formula	space group	case	theory	average volume per atom [A^3/atom]	experiment
Tl3WO3F3	R3	at 2 GPa	HSE06	18.2	-
Lu2SeS	P4/mmm	-	vdW-DF-cx	20.5	-
orthorhombic Sr₂CaMgCl₈	Cmmm	-	HSE06	29.4	-
In2STe2	Cc	-	PET-OMat-S (machine-learned potential)	35.5	-
monoclinic PbSO₃	P2₁/m	-	HSE06	15.0	volume = 14.77 Å³/atom (diffraction)
orthorhombic CoPd₃Si₈	Cmmm	-	PBEsol	14.9	-
Sc4RuCu2In	R-3m	-	r2SCAN	18.2	-
rhombohedral PtTe	R3̄m	-	r2SCAN+rVV10	22.9	volume = 22.65 Å³/atom (diffraction)
monoclinic Mg₂Ir₂Ga₃	C2/m	ε_biax = -1.2% in the (001) plane	PBEsol	16.5	-
monoclinic ordered InGaTe₁.₅Se₁.₅	Cm	-	PET-OMat-S+D3(BJ) (machine-learned potential)	28.5	-
rhombohedral In₆ReO₁₂	R3̄	-	r2SCAN	12.3	-
Mg3IrCu2	P-3m1	-	r2SCAN	14.9	-
trigonal Hg₆SSe₅	P3m1	-	AM05	29.1	-
Li5CuSe3	C2/c	-	r2SCAN	17.3	-
Zr5Si2As2	Cmce	-	r2SCAN	19.1	-
α-CF₄	-	-	CHGNet 0.3.0+D3(BJ) (machine-learned potential)	13.1	volume = 13.28 Å³/atom (diffraction)